Simulation summary

δ-Ni2Al3 [P-3m1]
functional: GGA-PBEsol
room-temperature resistivity: 5.2 μΩ·cm

Ba2SrMoO6 [P21/c]
functional: r2SCANh
theoretical minimum direct band gap: 3.53 eV
D_calc: 5.87 g/cm³
E_hull (compound itself excluded from the hull): -16 meV atom⁻¹

ordered In0.5Al0.5P [P3m1], (0001)-plane biaxial strain: +1.6%, cell clamped out of plane
functional: GLLB-SC
theoretical band gap: 2.58 eV
measured: In0.5Al0.5P (zincblende random alloy, F-43m): smallest direct gap 2.6 eV (film, low-temperature optical absorption)

Y2BeO4 [Pnma]
functional: HSE
theoretical minimum direct band gap: 5.77 eV